DFT results

NbPb4Se2 in P3m1 by r²SCAN+rVV10 => density ρ 9.53 g/cc, ΔE vs. competing phases 16 meV per atom, cohesive energy 3.98 eV per atom, D(E_F) 0.37 per eV per atom
Sc3Ni4Si4 in Immm by PBE => formation energy from the elements -0.85 eV per atom
TiMoSi in P3m1 by PBEsol => formation energy from the elements -0.10 eV per atom
AgScSn2S6 in C2/m by r²SCAN => density ρ 4.31 g/cc, ΔE vs. competing phases 103 meV per atom, cohesive energy 3.89 eV per atom, D(E_F) 0.04 per eV per atom
VS2 in P-3m1, free-standing 2D crystal, layer number N = 1 by PBE+D3(BJ) => energy of cleavage 0.64 J/m²
BiSbTe3, sheet, two layers, turned 180°, Te over Sb by HSE06 (remark: doubtful) => ionization potential (IP) 5.00 eV
BaSn2Sb2 in P-3m1 by PET-MAD-S 1.6 (machine-learned potential) => minimum optical phonon frequency ω_min at the Γ point (imaginary modes negative) 46.26 cm⁻¹
Tl3NbSe4 in I-43m, temperature: 600, doping: 21 by scattering in proportion to the density of states in r²SCAN with spin-orbit coupling => n-type Seebeck coefficient S (n = 10²¹ cm⁻³, T = 600 K, τ⁻¹ ∝ DOS) -48 uV/K, p-type Seebeck coefficient S (p = 10²¹ cm⁻³, T = 600 K, τ⁻¹ ∝ DOS) 78 uV/K
WReTe2 in Pm by LDA => density ρ 10.22 g/cc, D(E_F) 0.27 per eV per atom
SrNi5Sb3 in Cmcm, compare: mixture by RPBE => RPBE equilibrium volume 18.81 Å^3/atom, RPBE formation energy -0.333 eV per atom
CsCl-type LiHg in Pm-3m by PBE => volume 18.7 Å^3/atom [measured: volume = 17.76 Å³/atom (diffraction)]
MgZn2S3 in P3m1 by PBEsol => harmonic average of the effective mass of holes over crystal directions 0.423 m0
CrB-type YSi by r²SCAN => density ρ 4.47 g/cc, ΔE vs. competing phases -77 meV per atom, cohesive energy 5.29 eV per atom, D(E_F) 0.48 per eV per atom [measured: density = 4.53 g/cm³ (X-ray)]
sulphohalite (Na6S2O8FCl), Pb_Na defect, substituted fraction x = 1/12 by PBEsol => cell parameter a 10.19 Å, average bond length at the dopant site (5 nearest neighbors) 2.644 Å, ΔV_atom/V_atom 2.824 %
wurtzite ZnS in P63mc, at 4 GPa by PBEsol => volume 18.3 Å^3/atom [measured: ZnS (P63mc) at ambient pressure: volume = 19.81 Å³/atom (diffraction)]
Mg(OH)F in P2_1/m by vdW-DF3-opt2 => formation energy from the elements -2.55 eV per atom
α-Sn2P2O7, (001) biaxial strain, ε = -1.5% by PBE0@PBE => calculated minimum direct band gap 4.976 eV
MnFePt2 in I4/mmm by r²SCAN => density ρ 14.54 g/cc, cohesive energy 5.34 eV per atom, D(E_F) 0.379 per eV per atom
VTcBr6 in P4_2/m by r²SCAN+U+rVV10 => volume 29.8 Å^3/atom
ZrZn in Pm-3m by linear response in PBEsol => λ_e-ph 0.10
Na2Au3In in Pmna by r²SCAN => density ρ 9.80 g/cc, ΔE vs. competing phases 5 meV per atom, cohesive energy 2.86 eV per atom, D(E_F) 0.29 per eV per atom
V3S2 in R32 by LAK (remark: doubtful: it includes the strain energy of another functional's geometry) => formation energy from the elements -0.44 eV per atom
Ta2ZrN3 in P-62m by PET-OMAD-S (machine-learned potential) => minimum optical phonon frequency ω_min at the Γ point (imaginary modes negative) 169.7 cm⁻¹
K3SnS3 in C2/m by HSE06 => calculated electronic band gap 3.17 eV
BaCdTe2 in I4/mcm, temperature: 300, carriers: electrons, doping: 19 by AMSET in r²SCAN with spin-orbit coupling => S (AMSET, n_e = 10¹⁹ cm⁻³, T = 300 K) -314 uV/K
Li2CeBr4Cl2 in C2/m by HSE06 => calculated electronic band gap 2.21 eV
BaYFe4O7 in P2_1 by r²SCAN+U => calculated minimum direct energy gap 1.78 eV
Hf2FeSi2 in C2/m, double counting: fixed, kelvin: 600 by PBEsol+DMFT at 600 K with a fixed double counting, paramagnetic => paramagnetic DMFT band gap 0.0 eV, DMFT mass enhancement 1.2, DMFT electronic specific heat coefficient per formula unit 7.0 mJ/(mol K²), largest long-lived local moment along one axis in paramagnetic DMFT 0.3 μ_B, largest equal-time local moment ⟨m_z²⟩^(1/2) from dynamical mean-field theory (DMFT) 1.73 μ_B
RbAu(IO3)4 in C2 by PBE => formation energy from the elements -0.42 eV per atom
Na4Pd3 in P6/mmm by r²SCAN => volume 19.8 Å^3/atom
Ba2HoTaO6 in I4/m by r²SCAN => volume 15.0 Å^3/atom
Cd3Si13P12Cl10 in P31m by r²SCAN => density ρ 2.50 g/cc, ΔE vs. competing phases 27 meV per atom, cohesive energy 3.70 eV per atom